Calculated properties

r2SCAN+rVV10 predicts that BaSb2O4 in C2/m (at 300 K) has a lattice contribution to the thermal conductivity along a within one grain of size 100 nm of 0.69 W/mK, a b-axis lattice thermal conductivity of a single 100 nm grain of 5.7 W/mK and a κL along c in a single 100 nm grain of 0.96 W/mK. r2SCAN gives LiCa3OsO6 (lithium calcium osmium oxide) in R-3c a total magnetic moment per atom of 0.0 μB/atom. r2SCAN gives intermetallic CsSn in I41/acd a cell volume per atom of 47 A^3/atom. As measured, it has a volume of 45.51 Å³/atom (295 K, diffraction). r2SCAN+U shifted to the HSE06 gap gives Na3CrO4 (sodium chromium oxide) in P21 a refractive index in the long-wavelength limit of 1.70, an electronic dielectric constant of 2.91, a refractive index n (λ = 589 nm) of 1.76, a long-wavelength Δn of 0.018, a birefringence at a wavelength of 589 nm of 0.032 and a direct absorption edge (α = 1 μm⁻¹) of 2.55 eV. PBEsol gives magnesium indium selenide in I-42m (under biaxial strain of +0.8% in the (110) plane) a lowest zone-center optical phonon frequency (negative if imaginary) of 62.45 cm-1. r2SCAN predicts that intermetallic MgMnGa2 in P4/mmm has a spectral width of the hyperbolic regime of 0.00 eV and a mean imaginary dielectric constant ε₂ due to interband transitions at wavelengths of 800 to 2500 nm of 49. r2SCAN with HSE06 band edges predicts that a Hg interstitial (Hg_i) in HgBeS2 (mercury beryllium sulfide) in Pna21 (at the defect's most favorable μ limit) has an E_form at the VBM (q = +2) of -0.41 eV. r2SCAN predicts that intermetallic BaIn3 in P63/mmc has a cell volume per atom of 32 A^3/atom.